According to r2SCAN, spinel Si3N4 has an enthalpy of formation of -1.1 eV per atom. Experimentally, it has a formation enthalpy of -776 kJ/mol (powder, oxide melt drop solution calorimetry).
According to r²SCAN+rVV10, Cs2HgTaBr6 in Pmmn has an enthalpy of formation of -1.3 eV per atom.
According to r²SCAN+rVV10, FeTaSe4 in Pmn21 has an enthalpy of formation of -0.6 eV per atom.
According to r2SCAN, Nb3Mn3C in #109 has an enthalpy of formation of -0.3 eV per atom.
According to r2SCAN, CoCu3 in #166 has an enthalpy of formation of 0.1 eV per atom.
At the r²SCAN+rVV10 level, EuMg2Bi2 in P-3m1 shows an enthalpy of formation of -0.7 eV per atom.
According to r²SCAN+rVV10, RuBr2Cl2 in Cmmm has an enthalpy of formation of -0.6 eV per atom.
At the r2SCAN level, TaCr2N in #65 shows an enthalpy of formation of -0.3 eV per atom.
At the r²SCAN+rVV10 level, VOF3 in Pc shows an enthalpy of formation of -2.9 eV per atom.
According to PET-OMat-S (machine-learned potential), Co2NiGe3 in C2/m has an enthalpy of formation of -0.1 eV per atom.
At the PBEsol level, Mg2ZrS3O in #8 shows an enthalpy of formation of -1.7 eV per atom.
According to WC, MgCd3S3Se in #42 (remark: doubtful: it includes the strain energy of another functional's geometry) has an enthalpy of formation of -0.8 eV per atom.
According to r2SCAN, Gd3AlS6 in #36 has an enthalpy of formation of -2.1 eV per atom.
At the HSE06 level, PtAu5 in P-62m (remark: doubtful: it includes the strain energy of another functional's geometry) shows an enthalpy of formation of 0.0 eV per atom.
According to r²SCAN+rVV10, RbNaTlSe2 in #12 has an enthalpy of formation of -0.9 eV per atom.
According to r²SCAN+rVV10, LaInSe3 in #99 has an enthalpy of formation of -1.4 eV per atom.